DFT results

Q: What does r²SCAN give for NbV5 (Cmmm, #65) ((001) biaxial strain, ε = -1%)?
A: The longest distance from Nb to its first shell of neighbours is 3.067 Å and the strain normal to the (001) plane is 1.062 %.

Q: What does HSEsol give for chalcopyrite silver aluminum telluride?
A: The theoretical least direct gap is 2.09 eV, the density is 5.44 g/cm³ and the energy above competing phases is -61 meV/atom.
Measurements on it find a band gap of 2.27 eV (chalcopyrite, direct).

Task: estimate the r²SCAN result for Li3MnGe4As2 (Pmmn, #59).
Answer: formation energy -0.30 eV per atom

Task: estimate the r²SCAN result for a (121)-oriented MnAu4 surface (I4/m, #87) (MnAu4-terminated, with MnAu4 beneath).
Answer: work function 4.89 eV

Task: estimate the optB88-vdW result for Pd2HfIn (Fm-3m, #225).
Answer: lattice constant a 6.580 Å
In the lab, it shows a = 6.53 Å (polycrystal, powder XRD).

Q: What does RPBE give for β-silver telluride (P2_1/c, #14)?
A: The formation energy is -0.07 eV per atom.
When it is measured, the formation enthalpy is -36 kJ/mol (monoclinic, 298 K).

Task: estimate the r²SCAN result for Cu6GaGe (P-6m2, #187).
Answer: width of hyperbolic range 0.00 eV and mean interband ε2 from 800 to 2500 nm 27

Task: estimate the r2SCAN+rVV10 result for hexagonal sodium antimonide.
Answer: formation energy -0.56 eV per atom
When it is measured, the formation enthalpy is -200 kJ/mol, or -0.53 eV/atom (298 K, thermochemical tables).